Al2Ca5Sb6 [#55] by r²SCAN+rVV10 -> Cv (T = 50 K) 118 J/(mol K), Cv (T = 100 K) 225 J/(mol K), Cv (T = 200 K) 291 J/(mol K), Cv (T = 298 K) 308 J/(mol K), Cv (T = 600 K) 320 J/(mol K), Cv (T = 1000 K) 322 J/(mol K)
Zr6P2O [#12] by r²SCAN -> E above hull 24 meV/atom, energy of cohesion 6.30 eV atom⁻¹, density of states at the Fermi energy 0.53 per eV per atom, unrenormalised electronic heat capacity coefficient 11.16 mJ/(mol K²), crystallographic density D_x 6.49 g cm⁻³
Sc2GeBr2 [#166] by r²SCAN+rVV10 -> S_vib at 50 K 16.5 J/(mol K), S_vib at 100 K 58.0 J/(mol K), S_vib at 200 K 126.0 J/(mol K), S_vib at 298 K 171.5 J/(mol K), S_vib at 600 K 256.0 J/(mol K), S_vib at 1000 K 319.5 J/(mol K)
Zr4NiPd3Sb4 [Fmm2] by PBEsol+DMFT -> electronic heat capacity coefficient 29.89 mJ/(mol K²)
Sc4CuC2Bi [#187] by r²SCAN -> E above hull 85 meV/atom, energy of cohesion 5.25 eV atom⁻¹, density of states at the Fermi energy 0.35 per eV per atom, unrenormalised electronic heat capacity coefficient 6.64 mJ/(mol K²), crystallographic density D_x 5.69 g cm⁻³, DFT+SOC formation energy -0.554 eV atom⁻¹
xenotime yttrium phosphate (YPO4) by r²SCAN -> orientation-averaged linear thermal expansion coefficient α_L(300 K) 4.476 10⁻⁶/K, α_⊥c(300 K) 4.309 10⁻⁶/K, linear expansion coefficient α_∥c at 300 K 4.810 10⁻⁶/K, mean Gruneisen parameter ⟨γ⟩ (300 K) 0.857, constant-pressure heat capacity (Cp) at 300 K 98.94 J/(mol K), S(298.15 K) 90.84 J/(mol K); vs lab value: linear thermal expansion coefficient 6.2 10⁻⁶/K (zircon, 293 to 1273 K, dilatometer), linear thermal expansion coefficient 6 10⁻⁶/K (zircon, along c, 293 to 1293 K, high-temperature XRD), heat capacity 99.24 J/(mol K) (298.15 K, experimental value quoted from Gavrichev et al. 2010), standard entropy 93.84 J/(mol K) (298.15 K, experimental value quoted from Gavrichev et al. 2010)
CuSrTeO6 [#163], (0001) plane strained biaxially by +1.6% by PBEsol+DMFT -> electronic heat capacity coefficient 12.861 mJ/(mol K²)
calcium zirconium borate (CaZr(BO3)2) [#148] by r²SCAN, quasi-harmonic to first order, at constant pressure, with the electrons' part, if any -> r2SCAN isobaric heat capacity at 300 K 162 J/(mol K)
amorphous 50Al2O3–50Nb2O5 (mol%) by r²SCAN+rVV10 (remark: a learned potential made the glass) -> vibrational entropy S_vib at 300 K 2.01 k_B per atom, zero-point energy (ZPE) 80.6 meV/atom
ZrSiS [P4/nmm] by r²SCAN -> orientation-averaged linear thermal expansion coefficient α_L(300 K) 7.911 10⁻⁶/K, mean Gruneisen parameter ⟨γ⟩ (300 K) 1.450, constant-pressure heat capacity (Cp) at 300 K 66.45 J/(mol K), S(298.15 K) 69.21 J/(mol K)
GaCuCo2Sc4 [#166] by r²SCAN -> E above hull 29 meV/atom, energy of cohesion 4.42 eV atom⁻¹, density of states at the Fermi energy 0.45 per eV per atom, unrenormalised electronic heat capacity coefficient 8.40 mJ/(mol K²), crystallographic density D_x 5.31 g cm⁻³
PaMnSi2O8 [#119] by r²SCAN+U -> E above hull 158 meV/atom, density of states at the Fermi energy 0.12 per eV per atom, unrenormalised electronic heat capacity coefficient 3.4 mJ/(mol K²), crystallographic density D_x 5.71 g cm⁻³, DFT+SOC formation energy -2.989 eV atom⁻¹
Rh2PdZnO6 [#65] by r²SCAN -> E above hull 72 meV/atom, energy of cohesion 4.30 eV atom⁻¹, density of states at the Fermi energy 0.51 per eV per atom, unrenormalised electronic heat capacity coefficient 11.9 mJ/(mol K²), crystallographic density D_x 7.17 g cm⁻³
GaZnIrCa [#12] by r²SCAN -> E above hull 37 meV/atom, energy of cohesion 3.92 eV atom⁻¹, density of states at the Fermi energy 0.37 per eV per atom, unrenormalised electronic heat capacity coefficient 3.48 mJ/(mol K²), crystallographic density D_x 8.07 g cm⁻³, DFT+SOC formation energy -0.529 eV atom⁻¹
Cu5Se2S2 [Cm] by r²SCAN -> E above hull 85 meV/atom, energy of cohesion 3.54 eV atom⁻¹, density of states at the Fermi energy 0.67 per eV per atom, unrenormalised electronic heat capacity coefficient 14.13 mJ/(mol K²), crystallographic density D_x 5.90 g cm⁻³
ZrVSb [I4/mmm] by PBEsol+DMFT -> electronic heat capacity coefficient 5.160 mJ/(mol K²)
Au6Ag2Mg [#12] by r²SCAN -> E above hull 67 meV/atom, energy of cohesion 3.26 eV atom⁻¹, density of states at the Fermi energy 0.28 per eV per atom, unrenormalised electronic heat capacity coefficient 5.94 mJ/(mol K²), crystallographic density D_x 14.67 g cm⁻³, DFT+SOC formation energy -0.159 eV atom⁻¹
FeCoScGe2 [#22] by PBEsol+DMFT -> electronic heat capacity coefficient 8.035 mJ/(mol K²)
GaInMgSe4 [#82] by r²SCAN+rVV10 -> S_vib at 50 K 37.1 J/(mol K), S_vib at 100 K 96.6 J/(mol K), S_vib at 200 K 190.4 J/(mol K), S_vib at 298 K 254.1 J/(mol K), S_vib at 600 K 371.7 J/(mol K), S_vib at 1000 K 459.9 J/(mol K)
Pd14TaSc [#123] by r²SCAN -> E above hull 35 meV/atom, energy of cohesion 4.72 eV atom⁻¹, density of states at the Fermi energy 0.88 per eV per atom, unrenormalised electronic heat capacity coefficient 33.3 mJ/(mol K²), crystallographic density D_x 11.71 g cm⁻³, DFT+SOC formation energy -0.378 eV atom⁻¹
Sb2S3 [C2/m] by r²SCAN+rVV10 -> S_vib at 50 K 28.0 J/(mol K), S_vib at 100 K 69.0 J/(mol K), S_vib at 200 K 133.5 J/(mol K), S_vib at 298 K 178.5 J/(mol K), S_vib at 600 K 262.5 J/(mol K), S_vib at 1000 K 325.0 J/(mol K); vs lab value: Sb2S3 (orthorhombic, Pnma): standard entropy 182 J/(mol K)
Ni7V [#225] by PBEsol+DMFT -> electronic heat capacity coefficient 53.136 mJ/(mol K²)
VMn2S6 [#12] by r²SCAN+rVV10 -> Cv (T = 50 K) 31.5 J/(mol K), Cv (T = 100 K) 95.4 J/(mol K), Cv (T = 200 K) 171.9 J/(mol K), Cv (T = 298 K) 198.0 J/(mol K), Cv (T = 600 K) 217.8 J/(mol K), Cv (T = 1000 K) 222.3 J/(mol K)
Zr2Rh5Sb [Pbam] by r²SCAN -> E above hull 0.0 meV/atom, energy of cohesion 6.03 eV atom⁻¹, density of states at the Fermi energy 0.05 per eV per atom, unrenormalised electronic heat capacity coefficient 0.88 mJ/(mol K²), crystallographic density D_x 10.61 g cm⁻³, DFT+SOC formation energy -0.884 eV atom⁻¹
an amorphous solid of 50.0% As, 50.0% Se by atoms by r²SCAN+rVV10 (remark: a learned potential made the glass) -> vibrational entropy S_vib at 300 K 4.98 k_B per atom, zero-point energy (ZPE) 26.5 meV/atom
Zn3La4Sb8 [#121] by r²SCAN+rVV10 -> E above hull 0.0 meV/atom, energy of cohesion 3.84 eV atom⁻¹, density of states at the Fermi energy 0.21 per eV per atom, unrenormalised electronic heat capacity coefficient 7.3 mJ/(mol K²), crystallographic density D_x 7.00 g cm⁻³, DFT+SOC formation energy -0.890 eV atom⁻¹
PtMoTi2 [#123] by PBEsol+DMFT -> electronic heat capacity coefficient 8.472 mJ/(mol K²)
amorphous Hf74Al18La8 oxynitride with 25% N by r²SCAN+rVV10 (remark: a learned potential made the glass) -> vibrational entropy S_vib at 300 K 2.41 k_B per atom, zero-point energy (ZPE) 70.0 meV/atom
AlNi3Hf2 [#194] by r²SCAN -> E above hull 59 meV/atom, energy of cohesion 5.59 eV atom⁻¹, density of states at the Fermi energy 0.78 per eV per atom, unrenormalised electronic heat capacity coefficient 10.98 mJ/(mol K²), crystallographic density D_x 10.93 g cm⁻³, DFT+SOC formation energy -0.547 eV atom⁻¹
Zn6Nb2Hf [#166] by r²SCAN -> E above hull 96 meV/atom, energy of cohesion 3.27 eV atom⁻¹, density of states at the Fermi energy 0.35 per eV per atom, unrenormalised electronic heat capacity coefficient 7.47 mJ/(mol K²), crystallographic density D_x 8.94 g cm⁻³, DFT+SOC formation energy -0.155 eV atom⁻¹
terbium hexaboride (TbB6) [#221] by r²SCAN -> E above hull 5 meV/atom, density of states at the Fermi energy 0.11 per eV per atom, unrenormalised electronic heat capacity coefficient 1.82 mJ/(mol K²), crystallographic density D_x 5.44 g cm⁻³; vs lab value: density 5.37 g/cm³ (cubic, theoretical density from lattice)
InIr2La2 [#71] by r²SCAN -> E above hull 42 meV/atom, energy of cohesion 5.64 eV atom⁻¹, density of states at the Fermi energy 0.69 per eV per atom, unrenormalised electronic heat capacity coefficient 8.15 mJ/(mol K²), crystallographic density D_x 10.87 g cm⁻³, DFT+SOC formation energy -0.732 eV atom⁻¹